Simulation summary

r2SCAN+U gives orthorhombic SnFeNiAgO₅ in Pmn2₁ a net spin moment of 0.0 μ_B/atom.
r2SCAN+U predicts that monoclinic V₂LiO₂F₃ in Cc has a net spin moment of 0.0 μ_B/atom.
r2SCAN gives rhombohedral CoTb₇I₁₂ in R3̄ (remark: 4f moments left out) a net spin moment of 0.0 μ_B/atom.
r2SCAN predicts that monoclinic AuRhCa₄ in C2/c has a net spin moment of 0.0 μ_B/atom.
r2SCAN gives trigonal TiAg₂F₈ in P3̄m1 a net spin moment of 0.0 μ_B/atom.
r2SCAN predicts that hexagonal TlNpO₅C in P6₃/mmc has a net spin moment of 0.0 μ_B/atom.
r2SCAN gives Rh21CoPt2 in Immm a net spin moment of 0.2 μ_B/atom.
r2SCAN gives cubic double perovskite ReZnBa₂O₆ a net spin moment of 0.1 μ_B/atom. Measurements on it find a saturation moment per atom of 0.024 μB (powder, 2 K, SQUID magnetometry).
SCAN predicts that MoBr3 in Pm-3m (remark: not the ground state; doubtful: the result may owe much to the strain of another method's geometry) has a net spin moment of 0.8 μ_B/atom.
PBEsol predicts that cubic perovskite VSrO₃ (remark: doubtful) has a net spin moment of 0.1 μ_B/atom.
r2SCAN predicts that tetragonal Fe₆Ti₆H in P4/mmm has a net spin moment of 0.3 μ_B/atom.
vdW-DF-cx gives Cd3Y4Fe2 in P2/m (spins ferromagnetic) a net spin moment of 0.3 μ_B/atom.
PBEsol predicts that hexagonal Sn₃NiZr₅ in P6₃/mcm has a net spin moment of 0.0 μ_B/atom.
r2SCAN+rVV10 predicts that trigonal OsCl₆ in P3̄1m has a net spin moment of 0.3 μ_B/atom.
r2SCAN predicts that delta-Mn₂GeO₄ (010) (9.3 Å film) (remark: not the ground state) has a net spin moment of 1.4 μ_B/atom.
MGGAC gives rhombohedral RuRbF₆ in R3̄m a net spin moment of 0.4 μ_B/atom.